{"formula": "Na₂NiH₆", "sg": "Fm3̄m", "xc": "DFT (r2SCAN)", "bulk modulus [GPa]": 27}
{"formula": "BaNi2Sn", "sg": "R-3m", "xc": "DFT (r2SCAN)", "bulk modulus [GPa]": 65}
{"formula": "Mg₃SeS₂", "sg": "Immm", "xc": "DFT (r2SCAN)", "bulk modulus [GPa]": 74}
{"formula": "NiCoSe₄", "sg": "P2/m", "xc": "DFT (r2SCAN)", "bulk modulus [GPa]": 54}
{"formula": "Nd4Al2O9", "sg": "P21/c", "xc": "r2SCAN+rVV10", "bulk modulus [GPa]": 129}
{"formula": "SmBi₃S₆", "sg": "P2₁/m", "xc": "r2SCAN+rVV10", "bulk modulus [GPa]": 55}
{"formula": "BaZrN₂", "sg": "P4/nmm", "xc": "DFT (LDA)", "bulk modulus [GPa]": 117}
{"formula": "Ru₂Ag₂Co", "sg": "R3m", "xc": "MACE-MPA-0 (machine-learned potential)", "bulk modulus [GPa]": 151}
{"formula": "TlPt2S3", "sg": "P-3m1", "xc": "DFT (r2SCAN)", "bulk modulus [GPa]": 35}
{"formula": "PaCo₄Te", "sg": "R3m", "xc": "DFT (r2SCAN)", "bulk modulus [GPa]": 139}
{"formula": "ScTeI", "sg": "Pmmn", "xc": "r2SCAN+rVV10", "bulk modulus [GPa]": 23}
{"formula": "Mn₂Co₃Be₂₀Al₅", "sg": "I4̄m2", "xc": "DFT (r2SCAN)", "bulk modulus [GPa]": 144}
{"formula": "Si₂Ge₃C", "sg": "Cm", "xc": "SevenNet-0 (machine-learned potential)", "remark": "doubtful: it relaxed to a cell whose proportions differ from the given one's by over 8%", "bulk modulus [GPa]": 88}
{"formula": "Sc₁₂Co₆Al", "sg": "Im3̄", "xc": "DFT (r2SCAN)", "bulk modulus [GPa]": 75}
{"formula": "defect chalcopyrite HgGa₂S₄", "sg": "I4̄", "measured": "bulk modulus = 48.1 GPa (defect chalcopyrite, powder, high-pressure experiment)", "xc": "r2SCAN+rVV10", "bulk modulus [GPa]": 46}
{"formula": "Y₂C₂Te", "sg": "C2/c", "xc": "DFT (r2SCAN)", "bulk modulus [GPa]": 78}